Computed values

Within MS1, the TiNi₄ (110) surface in No. 87 (15.9 Å thin film) (remark: doubtful: it includes the strain energy of another functional's geometry) is found to have a surface energy σ of 2.65 J m⁻².
Within r2SCAN, a neutral Pt-on-Ag antisite (next to 5 Ag and 7 Pt) in Pt₇Ag₅ in No. 25 (36-atom cell, Pt-rich growth conditions) is found to have a formation enthalpy of 0.14 eV.
BaLa2Se4 in I-42d (at 300 K) was studied in r²SCAN+rVV10, where its cutoff frequency for 50% of the phonon heat transport in 100 nm grains equals 49 cm^-1 and its cutoff frequency for 90% of the phonon heat transport in 100 nm grains equals 131 cm^-1.
Lu₈Y₇CrO₂₄ in No. 164 was studied in r²SCAN0, where its theoretical density equals 7.20 g/cm^3 and its decomposition energy ΔEd (compound minus competing phases) equals 139 meV atom⁻¹.
The (010) surface of Ba8IrPtAu2 in P2/m (ending in half a plane of Ba2Pt over Ba2Au) was studied in r2SCAN, where its work function φ equals 2.19 eV.
Na₂Sr₃NpS₆ in No. 12 was studied in r²SCAN+rVV10 shifted to the HSE06 gap, where its absorption threshold for vertical transitions at α = 1 μm⁻¹ equals 3.03 eV, its computed absorption threshold measured from the band-gap energy equals 0.14 eV, its absorption threshold for vertical transitions at α = 10 μm⁻¹ equals 3.59 eV, its optical absorption coefficient for vertical transitions at a wavelength of 589 nm equals 0.00 per μm and its η_max of an ideal 0.5 μm thick solar cell (direct transitions only) equals 3.1 %.
diindium tritelluride in No. 44 (calculated at 300 K) was studied in r²SCAN+rVV10, where its cubic anharmonic force as a percentage of the harmonic force at classical thermal displacements equals 21, its four-phonon scattering as a percentage of all scattering of heat-carrying phonons equals 24 and its percentage of lattice thermal conductivity from wave-like tunnelling equals 3.
the Pmmn TaNi₃(001)/R3̄m MgCN₂(011̄2) interface was studied in r²SCAN+rVV10, where its shortest nearest-neighbor distance across the interface equals 2.02 Å and its interfacial dipole shift equals 1.13 eV.
Mg₂Au₃Ag₂Hg₂ in No. 8 was studied in PBEsol, where its mean atomic volume equals 17.8 Å^3/atom.
Cs₃Tl(SeO₄)₂ in No. 164 was studied in r2SCAN, where its mean atomic volume equals 21.4 Å^3/atom.
crystalline TaTi on amorphous HfO2 was studied in r²SCAN with HSE06 band edges (remark: a learned potential made the glass; doubtful), where its p-type Schottky barrier equals 4.337 eV.
Within r2SCAN, ordered Sr₀.₅Ca₀.₅Rh₂Sn₂ in No. 65 is found to have a theoretical density of 7.597 g/cm^3, a mean nearest-neighbour distance of 2.763 Å, an a of 6.236 Å, a lattice parameter b of 11.41 Å, a lattice parameter c of 6.232 Å and an average bond length from Sr to its 16 closest atoms of 3.532 Å.
Within r²SCAN+U, NaCa₂MoF₈ in No. 65 is found to have an n-type DOS effective mass of 0.44 m0, a Nc at 300 K of 7.4e+18 cm⁻³, an energy offset of the next same-spin conduction band of 0.16 eV, a ΔE from CBM to opposite-spin CBM of 0.05 eV, a hole effective mass mh* of 34 m0 and a density of states effective mass of holes of 21 m0.
Within r²SCAN+rVV10, I41/amd TiO2(112) on I41/a CaWO4(001) is found to have a work of separation of 1.60 J m⁻², a shortest nearest-neighbor distance across the interface of 2.15 Å and an interfacial dipole shift of 0.968 eV.
α-AlF3 in R-3c was studied in r2SCAN, where its mean atomic volume equals 10.7 Å^3/atom. Experimentally, it has a volume of 10.90 Å³/atom (diffraction).
BiSe2 in C2/m was studied in HSE06 with spin–orbit coupling, where its electrical conductivity per relaxation time σ/τ of the undoped material in its most conductive direction at 300 K equals 0.00039 ×10¹⁸ per Ω m s, its electrical conductivity per relaxation time σ/τ of the undoped material in its most conductive direction at 600 K equals 0.094 ×10¹⁸ per Ω m s, its electrical conductivity per relaxation time σ/τ of the undoped material in its most conductive direction at 900 K equals 0.71 ×10¹⁸ per Ω m s, its second-largest principal value of intrinsic σ/τ at 300 K equals 0.00026 ×10¹⁸ per Ω m s, its second-largest principal value of intrinsic σ/τ at 600 K equals 0.072 ×10¹⁸ per Ω m s and its second-largest principal value of intrinsic σ/τ at 900 K equals 0.61 ×10¹⁸ per Ω m s.